Computed values

Formula	Space group	Case	Theory	Result
monoclinic HfGe2O6	C2/c, no. 15	-	r2SCAN	Ge quadrupolar coupling magnitude 24.2 MHz; highest NQR transition frequency for Ge 3.99 MHz
hexagonal GaV4MgC2	P-6m2, no. 187	-	r2SCAN	C11 313 GPa; C12 64.9 GPa; C13 80.2 GPa; C33 267 GPa; C44 96.9 GPa
tetragonal Be2MgS3	I-4m2, no. 119	-	HSE06	computed band-gap energy 4.1 eV
triclinic C7H11NO8Sr	P-1, no. 2	-	HSE06	computed lowest direct bandgap 4.90 eV; computed band gap with SOC 4.85 eV
Pb0.933Cd0.067S	Fm-3m	random alloy	r²SCAN+rVV10	energy of mixing 6.8 meV atom⁻¹; regular solution parameter Ω 0.218 eV per shared site; calculated density 7.49 g cm⁻³; excess volume relative to Vegard's law 0.2 %
monoclinic Pt6Si5	P21/m, no. 11	-	r2SCAN	shear modulus μ 78 GPa; Young modulus 206 GPa
rhombohedral CoZn2F6	R3, no. 146	-	r²SCAN+U	max. atomic-sphere spin moment ms 2.63 μ_B
monoclinic SnGa7Mg16Ag8PS31	Cm, no. 8	-	r²SCANh	computed band-gap energy 1.8 eV
orthorhombic Pd2Mg10La	Fmmm, no. 69	-	r2SCAN	C11 111 GPa; C12 24.7 GPa; C13 19.5 GPa; C22 79.8 GPa; C23 45.8 GPa; C33 72.8 GPa
A15 NiV3	-	titanium at the nickel position (Ti_{Ni}), 1 in 8	LDA	average DOS within approximately ±0.4 eV of the Fermi level 1.272 states/eV per atom
wurtzite AlN	P63mc, no. 186	pair made of germanium at the aluminum position and oxygen at the nitrogen position (Ge_{Al}–O_{N})	r2SCAN	binding energy Eb for Ge_{Al}^+ + O_{N}^+ → (Ge_{Al}-O_{N})^2+ (positive = bound) -1.11 eV; binding energy Eb for Ge_{Al}^- + O_{N}^+ → (Ge_{Al}-O_{N})^0 (positive = bound) 2.27 eV; binding energy Eb for Ge_{Al}^- + O_{N}^- → (Ge_{Al}-O_{N})^2- (positive = bound) 1.92 eV
triclinic Nb2Rb4Si8O23	P-1, no. 2	-	r2SCAN	shear modulus μ 36.9 GPa; Young modulus 87.5 GPa; Poisson ratio (ν) 0.19; calculated density 3.40 g cm⁻³; inverse volume compressibility 42.5 GPa; universal anisotropy index A^U 1.3
Zn0.75Mg0.25GeAs2	I-42d	random alloy	HSE06	computed band-gap energy 1.1 eV
monoclinic YbNa3At6	C2, no. 5	-	r²SCAN+rVV10	nearest-neighbour bond length d(Yb–At) 3.13 Å; nearest-neighbour bond length d(Na–At) 3.22 Å
orthorhombic SiP2	Pbam	-	r²SCAN+rVV10	C11 29.2 GPa; C12 7.1 GPa; C13 15.4 GPa; C22 31.2 GPa; C23 8.1 GPa; C33 181 GPa
monoclinic TiSc2Cs2S6	C2/m, no. 12	-	r²SCAN+rVV10 shifted to the HSE06 gap	n(0) 2.43; ε_inf 5.92; refractive index at 589 nm 2.77; Δn (long-wavelength limit) 0.236; refractive-index anisotropy at 589 nm 0.481; direct-transition absorption onset at α = 1 × 10⁴ cm⁻¹ 2.34 eV
tetragonal FeOF	P42/m, no. 84	-	r²SCAN+U and HSE06	ε_inf 4.00; lattice contribution to the static dielectric constant 9.34; index of refraction 2.00; optical anisotropy Δn 0.205; reflectance in the transparent region below the gap 0.111; clamped-ion polarisability 3.91 Å³ per formula unit
monoclinic Nb3Ti2Te4	C2/m, no. 12	double counting: fixed, bands: pbesol, kelvin: 600	PBEsol+DMFT at 600 K with a fixed double counting	magnetic-ion contribution to the states at the poorer edge of the DMFT gap (0 if there is no gap or a wide band sets it) 0.00 %
monoclinic Ag5SF2	Cm, no. 8	-	r2SCAN	silver 4d occupation number per atom 9.8; band center ε_4d − EF of occupied Ag states -3.90 eV; sulfur 3p occupation number per atom 4.7; band center ε_3p − EF of occupied S states -3.53 eV; fluorine 2p occupation number per atom 5.7; band center ε_2p − EF of occupied F states -4.86 eV
monoclinic NpK5O5	C2, no. 5	-	r2SCAN	energy above the ground-state hull 42 meV atom⁻¹; E_coh per atom 4.19 eV atom⁻¹; calculated density 3.88 g cm⁻³; ΔEf with SOC -2.132 eV atom⁻¹
monoclinic TaZnSrN3	Cc, no. 9	-	HSE06	cell volume per atom 15 Å³/atom
rhombohedral Os2Sr3O9	R-3m, no. 166	-	r2SCAN	magnitude of the Os spin magnetic moment with spin-orbit coupling 0.59 μ_B
hexagonal Sn2V6YGe4	P6/mmm, no. 191	Sn-119 Moessbauer spectrometry	r2SCAN	chemical isomer shift of tin relative to SnO2 or CaSnO3 1.74 mm/s; quadrupolar splitting for Sn -0.37 mm/s; tin electric field gradient (Vzz) 4.48 ×10²¹ V/m²; (Vxx − Vyy)/Vzz at the Sn site 0.00
Pd2HfF8	C2/m	-	r2SCAN	palladium 4d occupation number per atom 8.3; occupied Pd 4d band center relative to the valence band maximum -1.43 eV; hafnium 5d occupation number per atom 1.4; occupied Hf 5d band center relative to the valence band maximum -4.65 eV; fluorine 2p occupation number per atom 5.6; occupied F 2p band center relative to the valence band maximum -3.66 eV
LiGdOSe	P4/nmm	-	an estimate of Ce³⁺'s light (PBEsol ΔSCF and a learned potential's force constants)	estimated Ce³⁺ Stokes shift 0.23 eV; estimated FWHM of each of the two Ce³⁺ emission bands at 300 K 200 meV
rhombohedral GaCuPdCa	R3m, no. 160	-	r2SCAN	gallium electric field gradient (Vzz) 12.3 ×10²¹ V/m²; (Vxx − Vyy)/Vzz at the Ga site 0.00; Ga quadrupolar coupling magnitude 50.9 MHz; highest NQR transition frequency for Ga 25.5 MHz
tetragonal BiTl3Cl6	P42/m, no. 84	holes	r²SCAN + spin-orbit coupling	S (600 K, doping 1e+18 cm⁻³) 657 μV K⁻¹; S (600 K, doping 1e+19 cm⁻³) 459 μV K⁻¹; S (600 K, doping 1e+20 cm⁻³) 266 μV K⁻¹; S (600 K, doping 1e+21 cm⁻³) 98 μV K⁻¹
monoclinic Np2URb3Se6	C2/m, no. 12	-	r²SCAN+rVV10	computed lowest direct bandgap 0.31 eV; computed band gap with SOC 0.00 eV
monoclinic TaFeTe3	P21/m, no. 11	(100) face, outermost layer Te, subsurface Te and Te	r²SCAN+rVV10	vacuum work function 4.7 eV
monoclinic LaBaI5	C2/c, no. 15	-	HSE06	computed band-gap energy 3.3 eV
trigonal Sn2InBa3O9	P-3m1, no. 164	-	r2SCAN	ωp 1.32 eV; r.m.s. Fermi speed 1.55 ×10⁵ m/s; bulk resistivity × electron mean free path 47.2 ×10⁻¹⁶ Ω m²; min. plasma freq. 1.00 eV; maximum Drude plasma frequency 1.45 eV; ρλ product along the best axis 39.5 ×10⁻¹⁶ Ω m²
monoclinic CuPbCsS2	P2/c, no. 13	-	r²SCAN+rVV10	copper electric field gradient (Vzz) -11.2 ×10²¹ V/m²; (Vxx − Vyy)/Vzz at the Cu site 0.15; Cu quadrupolar coupling magnitude 59.4 MHz; highest NQR transition frequency for Cu 29.8 MHz; sulfur electric field gradient (Vzz) -4.04 ×10²¹ V/m²; (Vxx − Vyy)/Vzz at the S site 0.38